DFT results

NaYRuH6 (space group F-43m, cubic), evaluated at temperature T = 600 K | r2SCAN meta-GGA | 100 × F_cubic/F_harmonic at classical thermal displacements: 26
Ca3MgFe2(CO3)6 (space group P-1, triclinic), evaluated at temperature T = 600 K | r2SCAN+U | 50% thermal conductivity accumulation frequency: 81 1/cm | 90% thermal conductivity accumulation frequency: 207 1/cm
Ti4Cu3Au (space group P4mm) | r2SCAN meta-GGA | λ at the reflectance dip: 430 nm | dip reflectance: 46 %
olivine-type CaYGaO4 (space group Pnma, orthorhombic) | r2SCAN meta-GGA | energy spacing of the two uppermost valence bands: 0.00 eV
Tb3Al (space group Pm-3m, cubic) | r2SCAN meta-GGA | real part ε_1 of the complex permittivity for 633 nm light: -13 | imaginary dielectric function ε_2(633 nm): 21
Ag2RhHfO5 (space group P1, triclinic) | r2SCAN meta-GGA | volume per atom: 13 Å^3/atom
Cs4Ca3InBr12 (space group Im-3m, cubic) | r2SCAN+rVV10 | distance to the convex hull: 42 meV/atom | E_coh per atom: 3.52 eV atom⁻¹ | mass per unit volume: 3.94 g cm⁻³
CaMg3Ta2N6 (space group P1, triclinic), in the CaMg3As2N6 lattice | r2SCAN meta-GGA (remark: without LO-TO splitting) | top zone-centre optical mode: 938 1/cm
CuC8H16S4Br (space group I4) | r2SCAN+rVV10 | volume per atom: 10 Å^3/atom [observed: volume = 10.49 Å³/atom (150 K, diffraction)]
In5N4P (space group R3m, rhombohedral), under 10 GPa | r2SCAN+SOC | calculated band gap E_g: 0.0 eV
La3Y2Sn3 (space group P63/mcm, hexagonal) | r2SCAN meta-GGA | zz component of the Sn electric-field-gradient tensor in its principal axis system: 8.82 ×10²¹ V/m² | η of the EFG at Sn: 0.77
Ag2CdSBr2 (space group Cmc21, orthorhombic) | r2SCAN+rVV10 | distance between the nearest cadmium and sulfur atoms: 2.44 angstrom | distance between the nearest silver and sulfur atoms: 2.45 angstrom | distance between the nearest silver and bromine atoms: 2.68 angstrom